{"formula": "CoP2O6", "sg": "C2/c", "xc": "r2SCAN+U", "antiferromagnetic ordering temperature [K]": 16, "magnetic ordering temperature in the mean-field approximation [K]": 22, "θ_CW [K]": -1.0, "energy span of the magnon dispersion [meV]": 5.5, "max. magnon speed [km s⁻¹]": 1.4, "minimum spin-wave velocity [km s⁻¹]": 0.80}
{"formula": "strontium ferrate(IV)", "sg": "C2221", "xc": "r2SCAN+U", "antiferromagnetic ordering temperature [K]": 253, "magnetic ordering temperature in the mean-field approximation [K]": 472, "θ_CW [K]": 288, "energy span of the magnon dispersion [meV]": 108, "max. magnon speed [km s⁻¹]": 8.6, "minimum spin-wave velocity [km s⁻¹]": 5.1, "observed": "SrFeO3 (Pm-3m): Néel temperature 134 K (helical order)"}
{"formula": "intermetallic Sc2Hf2Co3", "sg": "R-3m", "xc": "r2SCAN", "antiferromagnetic ordering temperature [K]": 178}
{"formula": "In2V3Cl8 (indium vanadium chloride)", "sg": "C2/m", "xc": "r2SCAN+U+rVV10", "antiferromagnetic ordering temperature [K]": 18, "magnetic ordering temperature in the mean-field approximation [K]": 69, "θ_CW [K]": -93, "energy span of the magnon dispersion [meV]": 13, "max. magnon speed [km s⁻¹]": 5.5}
{"formula": "V6FeSn", "sg": "Pm-3", "xc": "r2SCAN", "remark": "With all its spins parallel, the crystal lies 6.2 meV per spin above this order in r2SCAN, which is far less than in the model. So its spins don't follow the model, and none of these values can be relied on", "antiferromagnetic ordering temperature [K]": 191, "magnetic ordering temperature in the mean-field approximation [K]": 273, "θ_CW [K]": -253, "energy span of the magnon dispersion [meV]": 251, "max. magnon speed [km s⁻¹]": 25, "minimum spin-wave velocity [km s⁻¹]": 12}
{"formula": "O7 P2 V1", "sg": "P-1", "xc": "r2SCAN+U", "antiferromagnetic ordering temperature [K]": 3.0, "magnetic ordering temperature in the mean-field approximation [K]": 7.5, "θ_CW [K]": 4.0, "observed": "O7 P2 V1 (C2/c): Néel temperature 1.93 K (from the ³¹P NMR relaxation rate, on a polycrystal)"}
{"formula": "C2H6CoO6", "sg": "P21/c", "xc": "r2SCAN+U+rVV10", "antiferromagnetic ordering temperature [K]": 8.3, "magnetic ordering temperature in the mean-field approximation [K]": 17, "θ_CW [K]": -8.3, "energy span of the magnon dispersion [meV]": 3.1, "max. magnon speed [km s⁻¹]": 0.38, "minimum spin-wave velocity [km s⁻¹]": 0.11}
{"formula": "PdF2-type nickelous fluoride", "xc": "r2SCAN+U", "antiferromagnetic ordering temperature [K]": 7.9, "magnetic ordering temperature in the mean-field approximation [K]": 21, "θ_CW [K]": -60, "energy span of the magnon dispersion [meV]": 10, "observed": "NiF2 (rutile, P42/mnm): Néel temperature 73 K; NiF2 (tetragonal, P42/mnm): Curie-Weiss temperature -116 K"}